{"compound": "BaIn₂O₄", "space_group": "P6₃/mmc, no. 194", "expt.": "BaIn2O4 (monoclinic, P21/c): band gap = 2.8 eV (powder, diffuse reflectance)", "method": "r2SCANh", "computed bandgap energy [eV]": 2.1}
{"compound": "Li₂Pb(OH)₆", "space_group": "P2₁/c, no. 14", "method": "r2SCAN meta-GGA", "electron band mass [m_0]": 0.66}
{"compound": "Ba₂CaWO₆ (barium calcium tungstate)", "space_group": "I4/m, no. 87", "system": "Ca-on-Ba antisite", "method": "r2SCAN with HSE06 band edges", "no. of unpaired electrons for defect charge +2": 0.00, "no. of unpaired electrons for defect charge +1": 1, "no. of unpaired electrons for defect charge 0": 0.00}
{"compound": "Cs₂RaAm₂O₇", "space_group": "I4/mmm, no. 139", "method": "r2SCAN shifted to the HSE06 gap", "n∞": 2.13, "optical dielectric constant": 4.54, "real refractive index (589 nm)": 2.23, "zero-frequency electronic birefringence Δn(0)": 0.065, "birefringence Δn at 589 nm": 0.050, "Abbe number": 12}